Calculated properties

vdW-DF-cx run on Ti3C2N in Immm finished: density of states within about 0.4 eV of the Fermi level = 0.273 states/eV per atom
r2SCAN run on La2CuZnSi2 in P-6m2 finished: unscreened plasma energy of free electrons = 2.74 eV, least unscreened plasma energy over polarisations = 1.09 eV, lowest plasmon = 13.36 eV, sunlight absorbed by an opaque piece = 53 %, daylight through a 10 nm film = 32 %, width of hyperbolic range = 0.00 eV
r2SCAN run on Mg2In3Sn3 in Pmmm finished: states at the Fermi level per eV per atom of its element (In 5s) = 0.14, states at the Fermi level per eV per atom of its element (In 5p) = 0.26, states at the Fermi level per eV per atom of its element (Sn 5s) = 0.083, states at the Fermi level per eV per atom of its element (Sn 5p) = 0.45
r2SCAN+rVV10 run on AgBi2SbTe4 in P2/m finished: electrons per atom (filled shells, Ag 4d) = 9.9, band centre from the Fermi level (filled shells, Ag 4d) = -4.55 eV, electrons per atom (filled shells, Bi 6s) = 2.0, band centre from the Fermi level (filled shells, Bi 6s) = -11.34 eV, electrons per atom (filled shells, Bi 6p) = 2.8, band centre from the Fermi level (filled shells, Bi 6p) = -3.61 eV
r2SCAN run on PdPtCu14 in Amm2 finished: states at the Fermi level = 0.31 per eV per atom
r2SCAN+rVV10 run on BaO6Cl2 in Fdd2, (010) surface, 6.7 Å film finished: surface electron affinity = 1.50 eV
r2SCAN run on Ba5Au2Zn in I4/mcm finished: nearest neighbours (Au–Au) = 3.12 Å, nearest neighbours (Ba–Au) = 3.43 Å, nearest neighbours (Ba–Zn) = 3.75 Å
r2SCAN+rVV10 run on Bi (elemental bismuth) in Cmmm finished: unscreened plasma energy of free electrons = 9.69 eV, least unscreened plasma energy over polarisations = 6.08 eV, lowest plasmon = 5.25 eV, plasmonic quality −ε1/ε2 at 633 nm = 7.2, sunlight absorbed by an opaque piece = 4 %, daylight through a 10 nm film = 25 %
r2SCAN+rVV10 run on SnSb4Se7 in P2_1/m finished: mean Bader charge (Sn) = 0.94 e, mean Bader charge (Sb) = 0.99 e, mean Bader charge (Se) = -0.70 e
r2SCAN run on GeS2 in P3121 (remark: without LO-TO splitting) finished: top optical phonon = 408 cm-1
PBEsol+DMFT run on Hf3NiN in Cmcm finished: largest lasting moment of a d shell in the paramagnet = 0.044 μB, largest instantaneous moment of a d shell = 1.062 μB, mass enhancement of the quasiparticles = 1.062
r2SCAN run on Pt7Ag4 in R-3m finished: net moment = 0.00 μB/atom
r2SCAN run on Cs2TlF5 in C2/m finished: nearest neighbours (Tl–F) = 2.13 Å, nearest neighbours (Cs–F) = 3.00 Å
r2SCAN run on MgRhIn in I4mm finished: net moment = 0.11 μB/atom
r2SCAN run on BaAgGe in Imm2 finished: colour CIELAB (L*) = 76, colour CIELAB (a*) = 0.00, colour CIELAB (b*) = -2, colour CIELAB (C*) = 2
PET-OMAD-S+D3(BJ) (machine-learned potential) run on YNbO4 (yttrium orthoniobate) in I4_1/amd finished: volume = 14.1 Å³/atom; vs observed: YNbO4 (C2/c): volume 12.22 Å³/atom (diffraction)
r2SCAN run on InTaO4 (indium orthotantalate) in C2/m, at 600 K finished: lattice thermal conductivity within one 100 nm grain (a) = 2.1 W/(m K), lattice thermal conductivity within one 100 nm grain (b) = 4.2 W/(m K), lattice thermal conductivity within one 100 nm grain (c) = 2.0 W/(m K)
r2SCAN+rVV10 run on C12H12BiBr3N2 in P-1 finished: electron density of states mass = 2.1 m_e, effective density of conduction states at 300 K = 7.4e+19 per cm³, distance to the next conduction band = 0.06 eV, hole mass = 5.9 m_e, hole density of states mass = 5.0 m_e, effective density of valence states at 300 K = 2.8e+20 per cm³
r2SCAN run on SrCa3Ni in Pm-3m finished: energy of formation = -0.01 eV/atom
HSE06+D3(BJ) run on Hg2AsI2 in P-1, on the lattice of Hg2SbI2 finished: lowest optical phonon at the zone centre (negative if imaginary) = 25.22 cm⁻¹
r2SCAN+rVV10 run on C14H13NO4 in Pc finished: hole mass (along b) = 2.8 m_e, hole mass (at 3° from c) = 4.5 m_e, hole mass (at 3° from the normal to the bc plane) = 26 m_e
r2SCAN run on YCuAsO in P4/nmm finished: plasma frequency = 3.56 eV, rms Fermi velocity = 4.14 ×10⁵ m/s, resistivity times mean free path = 18.2 ×10⁻¹⁶ Ω m², lowest plasma frequency = 1.47 eV, highest plasma frequency = 4.23 eV, resistivity times mean free path along best axis = 13.2 ×10⁻¹⁶ Ω m²
SOGGA run on TaAs2 in C2/m finished: energy of formation = -0.55 eV/atom
r2SCAN+rVV10 run on NbC(100) grown on CuGaSe2(110) (remark: this method failed a lab check: work of separation) finished: work of separation = 0.75 J/m²
HSE06 run on CdZn2STe2 in I-4m2, +1.5% uniaxial strain along [001] finished: lowest optical phonon at the zone centre (negative if imaginary) = 41.59 cm⁻¹
r2SCAN+rVV10 run on P-4m2 AlInP2(001) [zincblende (100)] on I4/mcm SrS2(112) finished: work of separation = 0.92 J/m², shortest distance across = 2.52 Å, interface dipole = 0.91 eV
r2SCAN+rVV10 run on Cs9SbTe3 in P4/mmm finished: computed band gap = 0.94 eV
r2SCAN run on Pd2Te in P63/mmc finished: density of states within about 0.2 eV of the Fermi level = 0.592 states/eV per atom, shear modulus (Hill average) = 27.50 GPa, Young's modulus (Hill average) = 76.57 GPa, elastic constant C11 = 144.9 GPa, elastic constant C12 = 112.8 GPa, elastic constant C13 = 101.7 GPa
HSE06 + SOC run on AgZn2AlTe4 in I-42m, electrons in the conduction band finished: Seebeck coefficient at 900 K (doping 1e+18 per cm³) = -415 μV/K, Seebeck coefficient at 900 K (doping 1e+19 per cm³) = -234 μV/K, Seebeck coefficient at 900 K (doping 1e+20 per cm³) = -137 μV/K
r2SCAN+U shifted to the HSE06 gap run on NiAu2GaO6 in C2/c finished: refractive index at long wavelengths = 2.63, electronic permittivity = 6.93, refractive index at 589 nm = 2.94, birefringence at long wavelengths = 0.517, birefringence at 589 nm = 0.598, onset of direct absorption at 1 per μm = 2.26 eV
r2SCAN run on PbCdAs2O7 in P-1 finished: energy above hull = 0.0 meV/atom, cohesive energy = 4.12 eV/atom, density = 6.29 g/cm³, formation energy with spin-orbit coupling = -1.403 eV/atom
r2SCAN+rVV10 run on BaLa2Ge2S8 in Cc finished: volume = 25.7 Å³/atom